When MnNiCuIn (F-43m, No. 216) is calculated with r²SCAN, the average Bader volume of Mn is 12.2 Å^3, the average Bader volume of Ni is 14.3 Å^3, the average Bader volume of Cu is 13.6 Å^3 and the average Bader volume of In is 16.5 Å^3. When RbMoH2Cl8 (P-1, No. 2) is calculated with r2SCAN+U+rVV10, the in-plane hole effective mass m*h,∥ is 5.7 m_e, the hole DOS effective mass is 5.1 m_e, the effective DOS Nv (T = 300 K) is 2.9e+20 cm⁻³, the splitting between the top valence band and the next same-spin band is 0.35 eV and the depth of the opposite-spin valence-band top below the VBM is 0.48 eV. When Ba4OBr6 (P63mc) is calculated with r2SCAN and r2SCAN+rVV10, the refractive index for light polarized perpendicular to the c axis is 1.818 and the refractive index nc (E ∥ c) is 1.825. We ran r²SCAN on CaLa2SnO6 (R-3, No. 148) and found that its mean atomic volume is 14.5 Å³/atom. We ran r²SCAN on a self-trapped hole polaron in chalcopyrite magnesium silicon phosphide (remark: no self-trapped carrier was found) and found that its self-trapping energy is 0.00 eV. When ZnIn2SnP4 (I-42m, No. 121) is calculated with derived from AMSET without the carriers' screening of phonons (r2SCAN's bands fitted to HSE06's, with spin-orbit coupling), and from the phonons' Boltzmann equation (r2SCAN), the peak p-type ZT at 600 K with the lattice thermal conductivity scaled from 300 K is 0.141. When CsKPbF6 (P312, No. 149) is calculated with r²SCAN, the average Bader volume of Cs is 38.2 Å^3, the average Bader volume of K is 20.0 Å^3, the average Bader volume of Pb is 13.2 Å^3 and the average Bader volume of F is 18.4 Å^3. When Ba3Ti2VO9 (C2/m) is calculated with r2SCAN+U, the formation energy is -3.23 eV atom⁻¹. When B19 VPt is calculated with r²SCAN, the lowest zone-centre optic mode frequency (negative when imaginary) is 73.87 cm-1. We ran r2SCAN+rVV10 on C16H10O4 (P21/c, No. 14) and found that its average electron effective mass is 17.00 m_e. We ran r2SCAN+rVV10 on MnNbTe (F-43m, No. 216) and found that its bulk modulus B0 is 179 GPa. We ran HSE on cesium hydrogen sulfide (I4mm, No. 107) and found that its mean atomic volume is 34.4 Å³/atom. When BaRuIrP2 (I-4m2, No. 119) is calculated with r²SCAN, the Im ε_inter at ħω = 3 eV is 11 and the Im ε_inter at ħω = 5 eV is 7.0. When the N 1s core level of Ti7NbN8 (Fm-3m, No. 225) (reference: TiN, in space group 225) is calculated with r²SCAN, the Fermi-referenced EB is 397.30 eV, the XPS chemical shift is 0.13 eV, the initial-state contribution to the binding energy shift is 0.10 eV and the final-state contribution to the core-level shift is 0.02 eV. We ran r2SCAN with HSE06 band edges on interstitial Sr in Sr3Ga2O6 (I4/mmm, No. 139) (in the growth that favours it most) (remark: further charges may be stable) and found that its charge-state +2 formation energy (EF at the VB maximum) is -0.04 eV, its charge-state +1 formation energy (EF at the VB maximum) is 2.71 eV and its charge-state 0 formation energy (EF at the VB maximum) is 5.54 eV. When BiCmTe3 (R3m, No. 160) is calculated with r2SCAN+rVV10, the E_hull is 42 meV atom⁻¹, the energy of cohesion is 3.71 eV atom⁻¹, the ρ is 7.88 g/cm3, the M_tot is 7 μB per formula unit and the formation energy with SOC is -0.825 eV atom⁻¹. We ran r²SCAN on Eu3Ni6Si2 (Im-3m, No. 229) and found that its dNN(Ni–Si) is 2.42 angstrom and its dNN(Eu–Ni) is 2.87 angstrom. When positive charge carriers (holes) in KCuS (Pnma, No. 62) is calculated with HSE06 + spin-orbit coupling, the (PF/τ)_max (300 K) is 33 ×10¹⁰ W/(m K² s), the (PF/τ)_max (600 K) is 45 ×10¹⁰ W/(m K² s) and the (PF/τ)_max (900 K) is 51 ×10¹⁰ W/(m K² s). When Ag3Au3Ga2 (Cmcm, No. 63) is calculated with r²SCAN, the absorptive part ε2 of the interband dielectric function averaged from 800 to 2500 nm is 66. When MgB2Se2S2 (Cm, No. 8) is calculated with r²SCAN, the mean separation ⟨d⟩ between sulfur and its 2 closest neighbors is 1.930 angstrom and the mean separation ⟨d⟩ between selenium and its 2 closest neighbors is 2.072 angstrom. When Ba2PdH6 (Cmce, No. 64) is calculated with r²SCAN, the calculated bandgap is 1.81 eV. When La2H4S (R-3m, No. 166) is calculated with r²SCAN, the modulus of the sulfur nuclear quadrupole coupling e²Qq/h is 0.332 MHz and the highest S NQR frequency is 0.166 MHz. We ran r²SCAN on Hf2Ni3Cu2 (C2/m, No. 12) and found that its mean atomic volume is 13.8 Å³/atom. We ran PBE0 on F on O's site next to interstitial F in InGaZnO4 (P2/m) (an ordered alloy) (remark: F_i can rearrange into a lower defect) and found that its binding energy (positive means attraction) for F_O^+ + F_i^0 -> (F_O–F_i)^+ is 0.45 eV and its binding energy (positive means attraction) for F_O^+ + F_i^- -> (F_O–F_i)^0 is 0.88 eV. We ran r²SCAN on SrCa2SbO6 (P1, No. 1) and found that its C45 is -2.8 GPa, its C46 is -7.4 GPa and its C56 is -2.5 GPa. When LiCoAs (P4/nmm, No. 129) is calculated with r²SCAN (remark: In frozen waves, with the same functional and other k-points, the mode nearest to the one at 290 cm⁻¹ lies at 277, so that frequency is doubtful), the frequency-pressure slope of the highest phonon mode is 14.0 cm-1/GPa, the mode gamma of the highest-energy phonon is 2.46, the minimum phonon Gruneisen parameter with a low-frequency cutoff of 50 cm-1 is 0.6 and the K0 is 61 GPa. When TiVO4 (Pmc21, No. 26) is calculated with PBEsol+DMFT, the largest local d moment surviving at long times in the paramagnet is 0.851 Bohr magnetons, the maximum short-time (τ = 0) d-shell moment is 1.572 Bohr magnetons and the mass enhancement m*/m is 3.476. When Mn2FeC6As6 (P-31m, No. 162) is calculated with r²SCAN, the maximum local spin moment is 4.303 Bohr magnetons. We ran LDA on Sb2AsS2 (C2/m, No. 12) (+4.5% biaxial strain in the (100) plane) and found that its mean atomic volume is 24.2 Å³/atom. In the lab, unstrained Sb2AsS2 (C2/m) shows a volume of 24.04 Å³/atom (diffraction). When Rh6PdPt (P4/mmm) is calculated with r²SCAN, the average Bader volume of Rh is 13.8 Å^3, the average Bader volume of Pd is 14.0 Å^3 and the average Bader volume of Pt is 15.6 Å^3. When MoVTe4 (P-3m1, No. 164) is calculated with r²SCAN, the maximum local spin moment is 1.247 Bohr magnetons. We ran r²SCAN on Hf4CN (Imma, No. 74) and found that its reflectance at 450 nm is 48 %, its reflectance at 550 nm is 48 %, its reflectance at 633 nm is 49 % and its reflectance at 650 nm is 49 %.